DFT results

Task: estimate the VASP (PBEsol with hybrid band edges) result for potassium-doped CuAlO2 with a dopant concentration of 10^19.4 cm⁻³, annealed at 975 °C after growth at 1100 °C, an anion share of 1, a copper share of 0.5 and a hydrogen partial pressure of 10^−1.5 bar (remark: hydrogen from H2 or its compound with the anion, whichever gives it the lower chemical potential).
Answer: log₁₀(compensating charge density/cm⁻³) 18.33

Task: estimate the r2SCAN+rVV10 result for CdI2-type Br2Co.
Answer: calculated density 5.00 g/cc, E_hull (compound itself excluded from the hull) -182 meV per atom and cohesive energy Ec 3.28 eV atom⁻¹
In experiments on it, the density is 4.909 g/cm³ (hexagonal, 298 K) and the cohesive energy is 2.99 eV per atom (heats of formation).

Q: What does DFT-r2SCAN give for FeNa2NiO4 [P2/c]?
A: The largest altermagnetic band splitting is 0.25 eV, the mean altermagnetic band splitting is 0.051 eV and the energy of the lowest non-altermagnetic order relative to the lowest altermagnetic order is 0.4 meV per magnetic atom.

Q: What does G₀W₀@r2SCAN (with r2SCAN's spin-orbit coupling added) give for Ba2AlH7 [C2/c]?
A: The calculated direct bandgap Eg,dir (G0W0 with SOC) is 5.20 eV and the calculated difference between the direct and fundamental band gaps (G0W0+SOC) is 0.15 eV.

Task: estimate the DFT-HSE06 result for NaNbTe2 [P63/mmc].
Answer: calculated Eg (direct) 1.18 eV

Task: estimate the r2SCAN+rVV10 result for CuOSY [P4/nmm].
Answer: calculated density 5.57 g/cc, E_hull (compound itself excluded from the hull) 30 meV per atom and cohesive energy Ec 5.88 eV atom⁻¹

Q: What does PBE+D3 give for fluorite-type AuGa2 (under an applied pressure of 10 GPa)?
A: The lowest optical phonon frequency at Γ (imaginary shown as negative) is 167.2 cm⁻¹.

Q: What does revTPSS give for zinc-blende GaP [F-43m] (-0.8% biaxial strain in the (001) plane)?
A: The electron band mass is 0.30 m_0.
As measured, unstrained GaP (zincblende, F-43m) has an electron mass of 0.35 m_e (X minimum).

Q: What does G₀W₀@r2SCAN give for BaMgSe2 [R-3m] (start: r²SCAN)?
A: The smallest vertical quasi-particle gap at the G₀W₀ level with an r²SCAN reference is 3.64 eV and the offset of the smallest direct gap above the band gap in G0W0 starting from r2SCAN is 0.35 eV.

Task: estimate the r2SCAN+rVV10 result for HgRbS3Y [P21/m].
Answer: frequency of the lowest-lying optic mode at the zone centre 37 cm⁻¹ and highest zone-centre vibrational frequency including the LO shift 415 cm⁻¹

Task: estimate the r2SCAN+U result for Mn2MoO6Ti [P1].
Answer: magnetic moment per atom 0.00 μ_B/atom

Task: estimate the DFT-PBEsol result for B2 YZn [Pm-3m] (uniaxial ε_[001] = +3%, ε⊥ = 0) (remark: without LO-TO splitting).
Answer: highest Γ-point phonon frequency 140 cm⁻¹

Task: estimate the r2SCAN with spin-orbit coupling result for IOY [P4/nmm].
Answer: bandgap computed using r2SCAN with SOC 3.66 eV

Task: estimate the HSE06+D3 result for BrH2Li2N [Pmmn].
Answer: volume per atom 11.9 Å³ per atom

Q: What does DFT-PBE give for AlO3Sc perovskite ((001) in-plane biaxial strain of +2.4%, no out-of-plane cell relaxation)?
A: The static k value is 23.1.

Q: What does MACE-MPA-0 (machine-learned potential) give for MoTiN2 [P-6m2]?
A: The compression modulus is 266 GPa.

Q: What does DFT-HSE06 give for BaCaN2H2 [I4/mcm]?
A: The E_hull (compound itself excluded from the hull) is 92 meV per atom.

Task: estimate the DFT-PBEsol result for B1 FK.
Answer: compression modulus 34 GPa
When it is measured, the bulk modulus is 31.8 GPa (adiabatic).

Q: What does DFT-r2SCAN give for Ba2I2O2Zn [C2/m]?
A: The E_hull (compound itself excluded from the hull) is 28 meV per atom.

Task: estimate the DFT-r2SCAN result for I5LaNa2 [C2/m].
Answer: volume per atom 43.5 Å³ per atom

Task: estimate the r2SCAN+rVV10 result for TaNbO2F6 [C2].
Answer: calculated density 5.23 g/cc and cohesive energy Ec 5.94 eV atom⁻¹

Task: estimate the DFT-r2SCAN result for CuGeO4Zn [Pccm].
Answer: formation enthalpy -1.38 eV atom⁻¹

Task: estimate the DFT-PBE result for LiAuGe [F-43m].
Answer: calculated density 8.16 g/cc, E_hull (compound itself excluded from the hull) 78 meV per atom, cohesive energy Ec 3.10 eV atom⁻¹ and density of states at the Fermi energy 0.43 per eV per atom

Task: estimate the DFT-r2SCAN result for MoN4Nb2Zr [P-6m2] (remark: without LO-TO splitting).
Answer: highest Γ-point phonon frequency 640 cm⁻¹

Q: What does DFT-r2SCAN give for F4Na2Zn [Fd-3m]?
A: The calculated density is 3.43 g/cc, the E_hull (compound itself excluded from the hull) is 43 meV per atom and the cohesive energy Ec is 3.80 eV atom⁻¹.

Q: What does DFT-PBEsol give for NaCl-type HLi?
A: The calculated band gap is 2.72 eV.

Q: What does PET-OMAD-S (machine-learned potential) give for HgMg2S3 [P3m1]?
A: The formation enthalpy is -1.00 eV atom⁻¹.

Task: estimate the r2SCAN+U result for CrLi2O4Ti [Imma].
Answer: calculated density 4.06 g/cc and E_hull (compound itself excluded from the hull) 39 meV per atom

Q: What does derived from the RPA on formation and cohesion (on PBEsol's orbitals) give for ordered K0.5Na2.5Bi [R-3m]?
A: The RPA formation energy per Na atom is -0.77 eV.

Q: What does DFT-PBE give for EuRh2Si2 [I4/mmm]?
A: The largest site-resolved magnetic moment is 6.64 μB, the Js is 0.93 T, the magnitude of the spin polarisation of the Fermi-level density of states is 42 % and the min(E_non-FM) − EFM is 3 meV per magnetic atom.
In the lab, it shows a saturation moment per atom of 1.4 μB (tetragonal, single crystal, in a saturating field, SQUID magnetisation).

Task: estimate the r2SCAN+U result for BiInO3 [R3c].
Answer: calculated density 8.52 g/cc and E_hull (compound itself excluded from the hull) 31 meV per atom

Q: What does DFT-r2SCAN give for Al2O12P3Rb3 [Cmc21]?
A: The calculated density is 3.03 g/cc, the E_hull (compound itself excluded from the hull) is 6 meV per atom and the cohesive energy Ec is 5.40 eV atom⁻¹.